With HSE06+D3, we obtain for monoclinic C10H10Br2O2 (Cc, no. 9) (at 2 GPa) a V/N of 10 A^3/atom. In the lab, C10H10Br2O2 (Cc) at ambient pressure shows a volume of 11.84 Å³/atom (295 K, diffraction).

With HSE06 hybrid DFT, we obtain for Sr2Pt3O9 (I23) a calculated band gap E_g of 0.0 eV.

With r2SCAN+rVV10 shifted to the HSE06 gap, we obtain for monoclinic C28H20CoN8O12 (C2, no. 5) a calculated absorption onset relative to the band gap of 0.08 eV, a lowest photon energy with direct absorption coefficient α_dir ≥ 10 μm⁻¹ of 5.39 eV, an α_direct at λ = 589 nm of 0.00 per μm and an ideal PCE at 0.5 μm absorber thickness (direct transitions only) of 4.3 %.

With r2SCAN meta-GGA, we obtain for CaMgAuGa (Cmc21) an absorption cross section per particle volume (C_abs/V) for a small sphere immersed in water, 400 to 700 nm of 16 μm²/μm³ and an absorption cross section per particle volume (C_abs/V) for a small sphere immersed in water, 700 to 1350 nm of 6.3 μm²/μm³.

Calculations on marcasite LiO2 with HSE06 hybrid DFT yield a calculated band gap E_g of 2.3 eV.

Calculations on tetragonal Ni3Pd5 (P4/mmm, no. 123) with r2SCAN meta-GGA yield a convex hull distance ΔE_hull of 18 meV per atom, an energy of cohesion of 4.31 eV atom⁻¹ and a D_calc of 10.92 g/cc.

Calculations on orthorhombic Ca3Al2Sb4 (Pnnm, no. 58) with r2SCAN meta-GGA yield a calculated band gap E_g of 0.5 eV.

With r2SCAN+U, we obtain for Rb3PuNb2O8 (P-3m1) a maximum local spin magnetic moment μ_spin within a sphere of 4.40 μB.

Calculations on orthorhombic Ir2NiGe (Fmmm, no. 69) with r2SCAN meta-GGA yield a calculated E_g^SOC of 0.00 eV.

Calculations on Ag2Te4O11 (P-1) with an optimally tuned hybrid with spin-orbit coupling yield a calculated band gap E_g of 4.0 eV.

With r2SCAN+D3(BJ), we obtain for 4Hb-TaS2 (P63/mmc) (-1.5% uniaxial strain along [1-100]) a density of states N(E) averaged over approximately E_F ± 0.4 eV of 0.496 states/eV per atom, an elastic strain energy of 2.554 meV per atom and a σ (uniaxial, tension positive) of -2.866 GPa.

Calculations on rhombohedral TlPbF3 (R3m, no. 160) with HSE06 hybrid DFT yield a calculated minimum direct band gap of 4.65 eV.

Calculations on TaNbAu8Ag2 (P4/mmm) with r2SCAN-L yield a density of states N(E) averaged over approximately E_F ± 0.4 eV of 0.461 states/eV per atom.

Calculations on orthorhombic CsTlBr4 (P212121, no. 19) with r2SCAN+rVV10 yield a F_vib(50 K) of 12 meV per atom, a F_vib(100 K) of 0.0 meV per atom, a F_vib(200 K) of -38 meV per atom, a F_vib(298 K) of -89 meV per atom, a F_vib(600 K) of -288 meV per atom and a F_vib(1000 K) of -613 meV per atom.

Calculations on monoclinic Sc6SbP2S3 (C2/m, no. 12) with r2SCAN meta-GGA yield an ε_2 at 0.5 eV excluding the intraband (Drude) term of 44, an ε_2 at 0.75 eV excluding the intraband (Drude) term of 16, an ε_2 at 1 eV excluding the intraband (Drude) term of 6.5, an ε_2 at 1.25 eV excluding the intraband (Drude) term of 5.5, an ε_2 at 1.5 eV excluding the intraband (Drude) term of 5.1 and an ε_2 at 2 eV excluding the intraband (Drude) term of 6.4.

Calculations on orthorhombic AgAuCu4 (Amm2, no. 38) (1 + 1 superlattice) with DFT-LDA (remark: doubtful: it includes the strain energy of another functional's geometry) yield an E_f of 0.0 eV atom⁻¹.

Calculations on rhombohedral Sn2SbTe (R-3m, no. 166) with r2SCAN+rVV10 yield a spectral width of the hyperbolic regime of 0.00 eV and a mean imaginary part of the interband dielectric function from 800 to 2500 nm of 34.

With r2SCAN meta-GGA, we obtain for trigonal Rb3LiTc2O8 (P-3m1, no. 164) a minimum technetium–oxygen bond distance d_min of 1.74 Å, a minimum lithium–oxygen bond distance d_min of 2.30 Å and a minimum rubidium–oxygen bond distance d_min of 2.73 Å.

Calculations on Si on P's site in alpha-ZnP2 (P43212) (site 8b at 0.18 0.7 0.44) with r2SCAN with HSE06 band edges (remark: further charges may be stable) yield a number of unpaired spins in charge state 0 of 1 and a number of unpaired spins in charge state -1 of 0.00.

Calculations on tetragonal FeCo2PtN (P4/mmm, no. 123) with r2SCAN meta-GGA yield a minimum optical phonon frequency ω_min at the Γ point (imaginary modes negative) of 146.5 1/cm.

Calculations on electrons in Sr3CaF8 (I4/mmm) with r2SCAN with spin–orbit coupling yield a Seebeck coefficient at 900 K and a carrier concentration of 1e+18 cm⁻³ of -559 μV K⁻¹, a Seebeck coefficient at 900 K and a carrier concentration of 1e+19 cm⁻³ of -362 μV K⁻¹ and a Seebeck coefficient at 900 K and a carrier concentration of 1e+20 cm⁻³ of -176 μV K⁻¹.

Calculations on orthorhombic TaNiAs (Pnma, no. 62) with r2SCAN meta-GGA yield an absorption cross section per particle volume (C_abs/V) for a small sphere immersed in water, 400 to 700 nm of 12 μm²/μm³ and an absorption cross section per particle volume (C_abs/V) for a small sphere immersed in water, 700 to 1350 nm of 5.1 μm²/μm³.

With HSE06 hybrid DFT, we obtain for cubic CaZrPb2O6 (F-43m, no. 216) (on the lattice of CaTiPb2O6) a calculated smallest valence-to-conduction band gap at the same k-point of 4.593 eV and a median optical transition energy of 8.672 eV.

With r2SCAN meta-GGA, we obtain for Hf2ZrPt9 (P4/mmm) an average Bader volume per Hf atom of 11.4 Å^3, an average Bader volume per Zr atom of 11.4 Å^3 and an average Bader volume per Pt atom of 17.7 Å^3.

With SevenNet-0 (machine-learned potential), we obtain for trigonal Ca2Ni3CuGe2 (P3m1, no. 156) a G_VRH of 29.10 GPa, a Young's modulus (Voigt–Reuss–Hill average) of 75.25 GPa, an elastic tensor component C11 of 164.1 GPa, an elastic tensor component C12 of 68.61 GPa, an elastic tensor component C13 of 21.79 GPa and an elastic tensor component C33 of 67.13 GPa.

With r2SCAN meta-GGA, we obtain for tetragonal ZnP4 (P41212, no. 92) an isotropic average of the electronic dielectric tensor of 13.05.

Calculations on monoclinic ScIrGa2 (P21/m, no. 11) with r2SCAN meta-GGA yield an average Bader volume per Sc atom of 11.2 Å^3, an average Bader volume per Ir atom of 24.2 Å^3 and an average Bader volume per Ga atom of 15.7 Å^3.

Calculations on triclinic Li2C6H4O8S2·2H2O (P-1, no. 2) with r2SCAN+rVV10 yield an exfoliation energy per unit area of 41.6 meV Å⁻², an exfoliation energy of 58 meV per atom, a rigid-layer exfoliation energy of 53.6 meV Å⁻², a monolayer E_vac − E_VBM of 5.63 eV and an electron affinity of the monolayer of 2.07 eV.

Calculations on V2Rh3Ge (Cmmm) with r2SCAN meta-GGA yield a saturation magnetic polarisation J_s of 0.11 T and a spin polarisation at the Fermi level of 6 %.

With HSE06 hybrid DFT, we obtain for neutral V(Zr) in cubic ZrCu4Zn (F-43m, no. 216) (24-atom cell) a density of states N(E) averaged over approximately E_F ± 0.4 eV of 0.365 states/eV per atom.

Calculations on monoclinic Ba2IrAu (P21/m, no. 11) with r2SCAN meta-GGA yield a Drude plasma energy ħΩ_p of 2.49 eV, a Fermi velocity v_F (rms) of 3.23 ×10⁵ m/s, a ρλ of 27.9 ×10⁻¹⁶ Ω m², a smallest intraband plasma frequency of 2.11 eV, a maximum plasma frequency of 2.99 eV and a ρ_0λ along the best axis of 21.1 ×10⁻¹⁶ Ω m².

Calculations on trigonal W3MoS2Se6 (P3m1, no. 156) (+1.5% biaxial strain in the (0001) plane, other dimensions held) with r2SCAN+D3(BJ) yield a calculated band gap E_g of 0.3 eV.